First-principles data

Task: estimate the r2SCAN meta-GGA result for potassium hexafluorobismuthate [P4₂/mcm] (remark: has imaginary modes; without LO-TO splitting).
Answer: highest zone-center phonon frequency 587 cm⁻¹

Task: estimate the HSE06 hybrid DFT result for TlCdRhCl₆ [P312] (remark: without LO-TO splitting).
Answer: highest zone-center phonon frequency 317 cm⁻¹

Task: estimate the r2SCAN meta-GGA result for Mg₂AuInS₄ [I-42m] (remark: has imaginary modes; without LO-TO splitting).
Answer: highest zone-center phonon frequency 348 cm⁻¹

Q: What does r2SCAN+U+rVV10 give for LiVCl₄ [P-1] (remark: without LO-TO splitting)?
A: The highest zone-center phonon frequency is 384 cm⁻¹.

Task: estimate the GGA-PBEsol result for RbAsCl₃F [P1] (ε_biax = -4.5% in the (001) plane, all other strains zero) (remark: without LO-TO splitting).
Answer: highest zone-center phonon frequency 591 cm⁻¹

Q: What does GGA-PBEsol give for SrGe₅Te₆ [C2/m] (remark: without LO-TO splitting)?
A: The highest zone-center phonon frequency is 159 cm⁻¹.

Q: What does rVV10 give for C4H12Br4FeP [F-43m] (remark: without LO-TO splitting)?
A: The highest zone-center phonon frequency is 3045 cm⁻¹.

Q: What does Stillinger-Weber (force field) give for ordered Cd₀.₄Hg₀.₆S [R3m] (remark: without LO-TO splitting)?
A: The highest zone-center phonon frequency is 369 cm⁻¹.

Task: estimate the rVV10 result for ordered TlGaS₁.₅Te₀.₅ [P3m1] (under 0.5 GPa pressure) (remark: without LO-TO splitting).
Answer: highest zone-center phonon frequency 255 cm⁻¹

Task: estimate the GGA-PBEsol result for tetragonal silver gallium sulfide ((001) in-plane biaxial strain of -4.5%) (remark: without LO-TO splitting).
Answer: highest zone-center phonon frequency 367 cm⁻¹
Measurements on unstrained AgGaS2 (I-42d) find a highest zone-centre phonon of 368.3 cm⁻¹ (E(TO) mode).

Q: What does GGA-PBEsol give for Zr₄PdAu [I422] (remark: without LO-TO splitting)?
A: The highest zone-center phonon frequency is 235 cm⁻¹.

Q: What does r2SCAN+U give for BiNi₂ScO₆ [R3] (remark: without LO-TO splitting)?
A: The highest zone-center phonon frequency is 625 cm⁻¹.

Q: What does SevenNet-0 (machine-learned potential) give for TaRhNi4 [F-43m] (+0.75% biaxial strain in the (001) plane) (remark: without LO-TO splitting)?
A: The highest zone-center phonon frequency is 404 cm⁻¹.

Task: estimate the rVV10 result for CdSnSCl2 [Cmcm] (remark: without LO-TO splitting).
Answer: highest zone-center phonon frequency 318 cm⁻¹

Q: What does PET-OMAD-S (machine-learned potential) give for YScTl₂Te₄ [P2/m] (remark: without LO-TO splitting)?
A: The highest zone-center phonon frequency is 206 cm⁻¹.

Q: What does r2SCAN meta-GGA give for Ca₂MgN₂ [P2₁/c] (remark: without LO-TO splitting)?
A: The highest zone-center phonon frequency is 533 cm⁻¹.